Computed values

| Formula | Symmetry | Case | Theory | Result | experiment |
|---|---|---|---|---|---|
| orthorhombic BiZn₂O₂(PO₄) | Pnma | at T = 300 K | DFT-r2SCAN | cubic forces at classical thermal displacements percent of harmonic 14; four phonon percent of heat carrying phonons scattering 15; tunnelling percent of conductivity 21 | - |
| Ca2Cu7Al3 | P2/m | - | DFT-r2SCAN | permittivity at 633 nm (ε1) -11; permittivity at 633 nm (ε2) 7.2 | - |
| hexagonal perovskite Ba₅Ta₄O₁₅ | - | - | vdW-DF2 | lattice constant a 5.941 Å; lattice constant c 12.133 Å | a = 5.789, c = 11.82 Å (298 K, powder X-ray diffraction) |
| Hf2IrPd | Cmcm | - | DFT-r2SCAN | volume 18 Å³ per atom | - |
| monoclinic CsH₂ | C2/m | - | DFT-r2SCAN | electron mass (at 11° from [101]) 0.72 m_e; electron mass (at 23° from c) 0.78 m_e; electron mass (along b) 3.3 m_e | - |
| orthorhombic AgInTeSe | I2₁2₁2₁ | temperature: 300 | Boltzmann equation in PET-MAD, on a structure that the potential relaxed and DFT didn't | share of the lattice thermal conductivity that is tunnelling between modes at 300 K by the Boltzmann equation in a learned potential 10.26 %; share of the heat-carrying phonons' scattering that is by four-phonon collisions at 300 K by the Boltzmann equation in a learned potential 27.9 %; free path beyond which half of the heat is carried at 300 K by the Boltzmann equation in a learned potential 26.0 nm; lattice thermal conductivity along a at 300 K by the Boltzmann equation in a learned potential 1.09 W/(m K); lattice thermal conductivity along b at 300 K by the Boltzmann equation in a learned potential 0.89 W/(m K); lattice thermal conductivity along c at 300 K by the Boltzmann equation in a learned potential 0.89 W/(m K) | - |
| Cr3(P2O7)2 | P-1 | - | r2SCAN+U | Neel temperature 13 K; mean field temperature 29 K; Curie Weiss temperature 20 K; magnon bandwidth 8.1 meV; fastest magnon speed 0.62 km/s; slowest magnon speed 0.33 km/s | - |
| cubic Sr₃LaP₃ | P2₁3 | electron carriers | r2SCAN+SOC | highest power factor over relaxation time (with a coefficient of at least 100 microvolt per K, 300 K) 10 ×10¹⁰ W/(m K² s) | - |